Na2Si3O7 (P21/c) was studied in r²SCAN, where its energy above hull equals 18 meV/atom, its cohesive energy equals 5.79 eV/atom and its density equals 2.49 g/cm³.
Within r2SCAN+rVV10, Cs2CeHg2S5 (P2/c) is found to have an energy above hull of 9 meV/atom, a cohesive energy of 3.51 eV/atom, a density of 5.38 g/cm³ and a formation energy with spin-orbit coupling of -1.239 eV/atom.
Within r2SCAN+rVV10, NaSrSb (P-62m) is found to have an energy above hull of 0.0 meV/atom, a cohesive energy of 2.99 eV/atom, a density of 4.09 g/cm³ and a formation energy with spin-orbit coupling of -1.029 eV/atom.
Within r2SCAN+rVV10, C5H14AsNO4 (P21) is found to have an energy above hull of 100 meV/atom, a cohesive energy of 4.13 eV/atom and a density of 1.81 g/cm³.
CsK2AuO2 (Pnma) was studied in r²SCAN, where its energy above hull equals 0.0 meV/atom, its cohesive energy equals 3.08 eV/atom, its density equals 5.12 g/cm³ and its formation energy with spin-orbit coupling equals -1.166 eV/atom.
C13H9CoNO5 (C2/c) was studied in r2SCAN+rVV10, where its energy above hull equals 252 meV/atom, its cohesive energy equals 5.31 eV/atom and its density equals 1.72 g/cm³.
Within r2SCAN+rVV10, C12H18MoN6O3 (R-3) is found to have an energy above hull of 179 meV/atom, a cohesive energy of 4.72 eV/atom and a density of 1.85 g/cm³.
La3Te4Br (Pnma) was studied in r2SCAN+rVV10, where its energy above hull equals 0.0 meV/atom, its cohesive energy equals 4.99 eV/atom, its density equals 6.46 g/cm³ and its formation energy with spin-orbit coupling equals -1.960 eV/atom.
KNaY2Cl8 (P2/m) was studied in r2SCAN+rVV10, where its energy above hull equals 53 meV/atom, its cohesive energy equals 4.29 eV/atom and its density equals 2.53 g/cm³.
LiRhSnO4 (Imma) was studied in r²SCAN, where its energy above hull equals 0.0 meV/atom, its cohesive energy equals 4.72 eV/atom, its density equals 5.93 g/cm³ and its formation energy with spin-orbit coupling equals -1.624 eV/atom.
Within r²SCAN, Rb2TlInF6 (R-3) is found to have an energy above hull of 3 meV/atom, a cohesive energy of 3.87 eV/atom, a density of 5.06 g/cm³ and a formation energy with spin-orbit coupling of -2.728 eV/atom.
Na3Ce3CrO8 (R-3m) was studied in r2SCAN+U (remark: One compound that might be among its lowest competing phases, Ce16O27 (from the Materials Project, space group P1, with 86 atoms in its primitive cell), went uncalculated, so the energy above the hull may be too low), where its energy above hull equals 140 meV/atom.